DFT results

With r2SCAN+rVV10, we obtain for K2PdTeSe (Imm2) an energy above hull of 14 meV/atom, a cohesive energy of 3.28 eV/atom, a density of 4.45 g/cm³ and a formation energy with spin-orbit coupling of -0.971 eV/atom.

Calculations on Na₂V(SO₄)F₃ (P-1) with r2SCAN+U yield a nearest neighbours (S–O) of 1.46 Å, a nearest neighbours (V–F) of 1.90 Å and a nearest neighbours (Na–F) of 2.26 Å.

With r2SCAN, we obtain for Ti2VPt (P4/mmm) a formation energy of -0.6 eV/atom.

With r2SCAN+U shifted to the HSE06 gap, we obtain for AlWO₄ (Cmmm) a refractive index at long wavelengths of 2.29, an electronic permittivity of 5.25, a refractive index at 589 nm of 2.41, a birefringence at long wavelengths of 0.261, a birefringence at 589 nm of 0.428 and an onset of direct absorption at 1 per μm of 2.00 eV.

With PET-OMAD-S+D3(BJ) (machine-learned potential), we obtain for InGaTe₂S (Cm) a shear modulus (Hill average) of 16.14 GPa, a Young's modulus (Hill average) of 42.23 GPa, a highest zone-centre vibration of the computed cell of 313.1 cm⁻¹, an energy of mixing from InGaTe3 and InGaS3 in the Cmc21 structure of 50.40 meV/atom and a Poisson's ratio (Hill average) of 0.308.

With r2SCAN+rVV10 shifted to the HSE06 gap, we obtain for Rb2KBi (P63/mmc) a calculated onset above band gap of 0.22 eV, an onset of direct absorption at 10 per μm of 1.74 eV, a direct absorption at 589 nm of 33 per μm and an efficiency of an ideal solar cell 0.5 μm thick by direct absorption of 9.5 %.

Calculations on YbAuSi (Imm2) with r2SCAN yield a reflectance (450 nm) of 42 %, a reflectance (550 nm) of 43 %, a reflectance (633 nm) of 46 % and a reflectance (650 nm) of 46 %.

Calculations on α-cristobalite SiO2 (P41212) with non-SCC DFTB (tight binding) yield a volume of 14 Å³/atom. In experiments on SiO2 (P41212), the volume is 14.27 Å³/atom (diffraction).

With r2SCAN, we obtain for CaRhPd2B (P4/mmm) an interband ε2 (0.5 eV) of 12, an interband ε2 (0.75 eV) of 18, an interband ε2 (1 eV) of 27, an interband ε2 (1.25 eV) of 35, an interband ε2 (1.5 eV) of 33 and an interband ε2 (2 eV) of 29.

Calculations on Co2Cu2Al (I4/mmm) with EAM (force field) yield a bulk modulus of 94 GPa.

With HSE06, we obtain for NdTiO₃ (Pnma) (remark: 4f levels left out) a calculated band gap of 1.9 eV.

With r2SCAN+rVV10, we obtain for Y₃BiP₂ (P-3m1) a mean interband ε2 from 800 to 2500 nm of 8.2.

Calculations on holes in LiYCu2P2 (P-3m1) with HSE06+SOC yield a Seebeck coefficient at 300 K (doping 1e+18 per cm³) of -12 μV/K, a Seebeck coefficient at 300 K (doping 1e+19 per cm³) of -12 μV/K, a Seebeck coefficient at 300 K (doping 1e+20 per cm³) of -8 μV/K and a Seebeck coefficient at 300 K (doping 1e+21 per cm³) of 26 μV/K.

Calculations on SrAg₂SnS₃Se (P2₁) with r2SCAN yield a hole mass (harmonic mean over directions) of 0.417 m_e, a median energy of the optical transitions of 5.294 eV and an energy relative to the P1 order of -0.812 meV/atom.

Calculations on PdAg₄Au₅ (P4/mmm) with r2SCAN yield an elastic constant (C11) of 161 GPa, an elastic constant (C12) of 110 GPa, an elastic constant (C13) of 128 GPa, an elastic constant (C33) of 155 GPa, an elastic constant (C44) of 46.1 GPa and an elastic constant (C66) of 22.3 GPa.

With r2SCAN+rVV10, we obtain for non-crystalline Hf-Si-O-N (cation ratio Hf:Si = 52:48, N/(N+O) = 0.5) (remark: a learned potential made the glass) a Cahill-Pohl minimum thermal conductivity at 300 K of 1.1 W/(m K), a Cahill-Pohl minimum thermal conductivity at high temperature of 1.2 W/(m K), a longitudinal speed of sound of 5.71 km/s and a transverse speed of sound of 3.03 km/s.

With PBEsol, we obtain for GeSi4 (I-4m2) (at 1.5 GPa) a lowest optical phonon at the zone centre (negative if imaginary) of 80.86 cm⁻¹.

With r2SCAN, we obtain for RbZr₂N₃ (I4/mmm) a volume of 16 Å³/atom.

With r2SCAN, we obtain for Ti6Ga2N (P-3m1) a shear modulus of 71 GPa and a Young's modulus of 182 GPa.

With r2SCAN+rVV10, we obtain for Fm-3m Na2S(110) on P21/m PbTi3O7(100), fit 3 a work of separation of 0.565 J/m², a shortest distance across of 2.16 Å and an interface dipole of 0.143 eV.

Calculations on Ir2FeAl (P4/mmm) with r2SCAN yield a site moments (Ir) of 0.53 μB and a site moments (Fe) of 3.42 μB.

Calculations on RbKAgF6 (Cm) with r2SCAN yield a mean on site force constant (Rb) of 44 N/m, a mean on site force constant (K) of 24 N/m, a mean on site force constant (Ag) of 609 N/m and a mean on site force constant (F) of 97 N/m.

Calculations on Zn₂Sn₂Bi₃As (C2) with PET-OMAD-S (machine-learned potential) yield a lowest optical phonon at the zone centre (negative if imaginary) of 29.58 cm⁻¹.

With r2SCAN+U, we obtain for Ag2CrF7 (C2/c) a mean spins with what they induce (Ag) of 0.50 μB and a mean spins with what they induce (Cr) of 2 μB.